Calculated properties

With r2SCAN, of the electrons alone, at long wavelengths, we obtain for TaO2Cl [Cmcm] a refractive index (RI) of 2.003 and an optical birefringence of 0.341. With r2SCAN+D4, we obtain for N4S4F4 [P-421c] a calculated E_g of 3.79 eV. Calculations on NaBiSe2 [R-3m] with r2SCAN+rVV10 yield a total magnetic moment per atom of 0.00 μB per atom. Calculations on rutile GeO2 [P42/mnm] (+1.5% biaxial strain in the (100) plane) with PBE0@PBE yield a calculated E_g of 3.88 eV. As measured, unstrained GeO2 (rutile, P42/mnm) has a band gap of 4.68 eV (10 K, optical absorption). Calculations on KAlAsH [P3m1] with r²SCAN yield a total magnetic moment per atom of 0.00 μB per atom. With r2SCAN, of the electrons alone, at long wavelengths, we obtain for Na3Al3(BO3)4 [F-43c] a refractive index (RI) of 1.435 and an optical birefringence of 0.000. Calculations on Rb2Fe3S4 [Ibam] with r²SCAN yield a total magnetic moment per atom of 0.00 μB per atom. Calculations on Ag6NBr3 [Fm-3m] with PBE+D4 yield a V/N of 21.8 A^3/atom.